Computed values

In the lab, BiFeO3 (perovskite) shows a saturation moment per atom of 0.01 μB (in a saturating field, 5 K, weak ferromagnetism of canted antiferromagnet, epitaxial film, SQUID magnetometry).
Task: estimate the DFT (r2SCAN) result for rhombohedral BiFeO3 in R3c (remark: in its own antiferromagnetic order).
Answer: magnetic moment 0.00 μB/atom

Q: What does r²SCAN+U give for Ni3Ti(PO4)4 in Pm?
A: The magnetic moment is 0.17 μB/atom.

Q: What does PBEsol+SOC give for Co2PtNi in P4/mmm (-1.6% equibiaxial strain in (001))?
A: The magnetic moment is 1.11 μB/atom.

Task: estimate the vdW-DF-cx result for EuCdGeSe4 in Ama2 (remark: in its own antiferromagnetic order).
Answer: magnetic moment 0.00 μB/atom

Task: estimate the DFT (r2SCAN) result for HfNb3C4 in P-3m1.
Answer: magnetic moment 0.00 μB/atom

Task: estimate the HSE06+D3 result for stannite-type Cu2CdSnTe4.
Answer: magnetic moment 0.00 μB/atom

Task: estimate the DFT (r2SCAN) result for Ca2MnO3 in Immm.
Answer: magnetic moment 0.00 μB/atom

Task: estimate the DFT (r2SCAN) result for LaCo3GeC in P6/mmm.
Answer: magnetic moment 0.00 μB/atom

As measured, EuPtAs (I41md) has a saturation moment per atom of 2.333 μB (tetragonal LaPtSi-type, single crystal, in a saturating field, 2 K, isothermal magnetisation).
Q: What does DFT (r2SCAN) give for EuPtAs in I41md?
A: The magnetic moment is 0.00 μB/atom.

Task: estimate the DFT-PBEsol result for rhombohedral LaCuO3.
Answer: magnetic moment 0.00 μB/atom

Task: estimate the DFT (r2SCAN) result for Tm6ZnSb2 in P-62m (remark: 4f moments left out).
Answer: magnetic moment 0.59 μB/atom

In experiments on Fe0.75Rh0.25 (alloy), the saturation moment per atom is 2.39 μB (0 K).
Q: What does DFT (r2SCAN) give for Fe3Rh in P4/mmm?
A: The magnetic moment is 2.41 μB/atom.

Task: estimate the DFT (r2SCAN) result for InO in I4/mmm.
Answer: magnetic moment 0.00 μB/atom

Task: estimate the DFT (r2SCAN) result for LaY2Cu in P4mm.
Answer: magnetic moment 0.40 μB/atom

Task: estimate the DFT (r2SCAN) result for NiRhIrPd in P4mm.
Answer: magnetic moment 0.00 μB/atom

Q: What does r²SCAN+rVV10 give for tetragonal K2ReCl6 in P4/mnc?
A: The magnetic moment is 0.00 μB/atom.

Task: estimate the hybrid DFT (HSE06) result for CuGeSbTeSe2 in R3m.
Answer: magnetic moment 0.00 μB/atom

Q: What does DFT (r2SCAN) give for HfZr2Ir3 in Immm?
A: The magnetic moment is 0.00 μB/atom.

Q: What does DFT (LDA) give for Co9ZnGa2 in P4/mmm?
A: The magnetic moment is 1.02 μB/atom.

Q: What does DFT (r2SCAN) give for Mn2FePt9 in P4/mmm?
A: The magnetic moment is 1.18 μB/atom.

Task: estimate the DFT-PBEsol result for Co2N in Cmmm.
Answer: magnetic moment 0.38 μB/atom

Q: What does DFT (LDA) give for CoNiAg4 in P4/mmm?
A: The magnetic moment is 0.29 μB/atom.

Q: What does DFT (r2SCAN) give for Ti6SnSb in Pm-3?
A: The magnetic moment is 0.78 μB/atom.

Task: estimate the r²SCAN+U+rVV10 result for cubic N2O4 in Im-3.
Answer: magnetic moment 0.00 μB/atom

Task: estimate the DFT-PBEsol result for CrHf2NbN4 in I-4m2.
Answer: magnetic moment 0.36 μB/atom

Q: What does DFT (r2SCAN) give for TiCo7 in Fm-3m?
A: The magnetic moment is 1.32 μB/atom.

Q: What does DFT (r2SCAN) give for FeNiPt in Cc?
A: The magnetic moment is 1.39 μB/atom.

Q: What does DFT (r2SCAN) give for Hf2CrSi2 in P4/mbm?
A: The magnetic moment is 0.00 μB/atom.

Q: What does r²SCAN+rVV10 give for anti-Ruddlesden-Popper Ca4P2O?
A: The magnetic moment is 0.00 μB/atom.

Task: estimate the DFT (r2SCAN) result for LiSr2Zn2GaN4 in P21.
Answer: magnetic moment 0.00 μB/atom

Task: estimate the r²SCAN+U+rVV10 result for MoO(OH) in P2_1/m.
Answer: magnetic moment 0.00 μB/atom

Task: estimate the DFT (r2SCAN) result for Sr16Ru15O48 in P-1.
Answer: magnetic moment 0.38 μB/atom